Calculated properties

## Cu8GaAl2 [P-1], (100) surface, 10.6 Å film
r²SCAN results
workfunction: 4.49 eV

## CaLa3Zn2 [Pmc21]
r²SCAN results
electric field gradient (EFG) V_zz at calcium nuclei: -0.21 ×10²¹ V/m²
electric field gradient asymmetry η at the calcium nucleus: 0.54
absolute value of the nuclear quadrupole coupling constant of calcium: 0.205 MHz
highest NQR transition frequency for Ca: 0.043 MHz

## rock-salt lead(II) selenide, selenium vacancy defect (VSe), at the chemical potential limit most favorable to the defect
r2SCAN+rVV10 with HSE06 band edges results
remark: further charges may be stable
midgap formation energy: 0.98 eV

## monoclinic K2CuGaF6 [C2/m, No. 12]
r²SCAN results
minimum optical phonon frequency ω_min at the Γ point (imaginary modes negative): -45.48 cm⁻¹
mean clamped-ion dielectric constant: 2.006
directionally averaged long-wavelength refractive index: 1.416

## Cu2ZnSiTe2Se2 [Fmm2]
r²SCAN results
remark: without LO-TO splitting
highest-frequency Γ mode without LO–TO splitting: 372 cm⁻¹

## MgIn2S4 [Imma]
r2SCANh results
remark: in the model cell's axes, which needn't be the real crystal's
second-order elastic constant C11: 133 GPa
second-order elastic constant C12: 38.6 GPa
second-order elastic constant C13: 66.2 GPa
second-order elastic constant C33: 99.9 GPa
second-order elastic constant C44: 43.4 GPa
second-order elastic constant C66: 16.8 GPa

## CaAgAs(0001) covered by PtS(100)
r2SCAN+rVV10 results
work of interfacial separation: 1.94 J m-2
shortest interfacial contact distance: 2.41 Å
interface dipole potential: 2.36 eV

## hcp cadmium metal
r²SCAN results
elastic stiffness constant C11: 127 GPa
elastic stiffness constant C12: 47.5 GPa
elastic stiffness constant C13: 32.4 GPa
elastic stiffness constant C33: 38.3 GPa
elastic stiffness constant C44: 15.9 GPa
measured: C11 = 121 GPa (hexagonal, single crystal, 293 K, ultrasonic), C12 = 40 GPa (single crystal), C13 = 39.9 GPa (single crystal, 300 K), C33 = 51.3 GPa (hexagonal, single crystal, 293 K, isothermal), C44 = 20.4 GPa (hcp, single crystal)

## triclinic MnC10O2N8H8 [P-1, No. 2]
r2SCAN+rVV10 results
hole effective mass at 6° from [01−1]: 5.1 m₀
hole effective mass along [011]: 18 m₀

## rhombohedral Li2CdSnBr6 [R3, No. 146]
r2SCAN+rVV10 results
conduction-band effective mass parallel to the ab plane: 1.2 m₀
m_e* along c: 0.97 m₀

## tetragonal La12In3Bi [P4/mmm, No. 123]
r²SCAN results
per-atom electron population of the occupied La(5d) states: 2.3
E_F-referenced center of mass of the occupied La 5d partial DOS: -1.09 eV
per-atom electron population of the occupied La(4f) states: 0.1
E_F-referenced center of mass of the occupied La 4f partial DOS: -0.76 eV
per-atom electron population of the occupied In(5s) states: 1.2
E_F-referenced center of mass of the occupied In 5s partial DOS: -5.15 eV

## LiNbO3-type FeScO3
r2SCAN+U results
elastic stiffness constant C11: 338 GPa
elastic stiffness constant C12: 168 GPa
elastic stiffness constant C13: 125 GPa
elastic stiffness constant C33: 267 GPa
elastic stiffness constant C44: 86.1 GPa
elastic stiffness constant C14: 10.9 GPa

## rhombohedral MgMnO3 [R-3, No. 148], neutral oxygen vacancy defect (VO), oxygen-rich environment
r²SCAN results
formation energy E_f: 3.84 eV

## monoclinic La3ONS2 [C2/m, No. 12], sulfur-on-oxygen antisite (SO)
r2SCAN with HSE06 band edges results
emission linewidth at 300 K for electron capture by the +1 charge state: 0.36 eV

## SrAlF5 [P21/c], interstitial F
r2SCAN with HSE06 band edges results
emission linewidth at 300 K for electron capture by the 0 charge state: 0.96 eV

## monoclinic In2Te2Se [Cc, No. 9], conduction-band electrons
r2SCAN + spin-orbit coupling results
peak relaxation-time-normalized power factor at 300 K: 11 ×10¹⁰ W/(m K² s)
peak relaxation-time-normalized power factor at 600 K: 35 ×10¹⁰ W/(m K² s)
peak relaxation-time-normalized power factor at 900 K: 57 ×10¹⁰ W/(m K² s)

## Ti4AuGaC2 [P-6m2]
SevenNet-0 (machine-learned potential) results
minimum optical phonon frequency ω_min at the Γ point (imaginary modes negative): 59.68 cm⁻¹

## tetragonal ScV4Mn5 [P4/mmm, No. 123]
r²SCAN results
Sc local moment: -0.38 μB

## monoclinic ScZrCu3 [C2/m, No. 12]
r²SCAN results
Re ε_r at 633 nm wavelength: -4.1
ε_2 at 633 nm: 17

## matlockite-type EuIF
r2SCAN+rVV10 results
per-atom electron population of the occupied Eu(5d) states: 0.8
barycentre of the filled part of the Eu 5d band referenced to the valence band edge E_v: -5.72 eV
per-atom electron population of the occupied Eu(4f) states: 7.0
barycentre of the filled part of the Eu 4f band referenced to the valence band edge E_v: -0.10 eV
per-atom electron population of the occupied I(5p) states: 5.3
barycentre of the filled part of the I 5p band referenced to the valence band edge E_v: -4.17 eV

## orthorhombic KBa2NpO5 [Immm, No. 71]
r²SCAN results
calculated energy gap: 1.05 eV

## orthorhombic Pb2Sn2S3Te [Pmm2, No. 25]
LDA results
calculated energy gap: 0.00 eV

## monoclinic Na2Cu2TeO6 [C2/m, No. 12], at T = 300 K
r²SCAN results
cutoff frequency for 50% of the phonon heat transport: 68 cm⁻¹
cutoff frequency for 90% of the phonon heat transport: 195 cm⁻¹

## tetragonal Cs2TeCl4I2 [I4/mmm, No. 139], external pressure of 3 GPa
r²SCAN results
(V − V_0)/V_0: -14.42 %